[r2SCAN meta-GGA] PdCu2Cd (P4/mmm): volume per atom = 14.3 Å^3/atom
[MEAM (force field)] Li (Im-3m), under 1 GPa pressure: volume per atom = 19.8 Å^3/atom [lab value: Li (Im-3m) at ambient pressure: volume 21.05 Å³/atom (20 K, diffraction)]
[DFT (PBEsol)] InBP2 (R3m): volume per atom = 17.9 Å^3/atom
[r2SCAN+rVV10] YCBr (C2/m): volume per atom = 21.5 Å^3/atom
[DFT (PBEsol)] InGa2N3 (P3m1): volume per atom = 12.7 Å^3/atom
[r2SCAN meta-GGA] ordered Ta0.5Nb0.5C (I41/amd): volume per atom = 11.2 Å^3/atom
[r2SCAN meta-GGA] BiMgF7 (Imma): volume per atom = 16.4 Å^3/atom
[r2SCAN+U+rVV10] CoMnF4 (I41md): volume per atom = 12.3 Å^3/atom
[HSE06 hybrid DFT] rock-salt EuS (Fm-3m): volume per atom = 26.6 Å^3/atom [lab value: volume 26.58 Å³/atom (diffraction)]
[r2SCAN meta-GGA] Cu3MgCo4O12 (Im-3): volume per atom = 8.7 Å^3/atom
[MACE-MPA-0 (machine-learned potential)] Mo2CSi (Pmm2) (remark: doubtful: it relaxed to a cell whose proportions differ from the given one's by over 8%): volume per atom = 13.2 Å^3/atom
[PBE+SOC] cubic LiI, +1% axial strain in the [001] direction: volume per atom = 27.5 Å^3/atom [lab value: unstrained LiI (Fm-3m): volume 27.00 Å³/atom (diffraction)]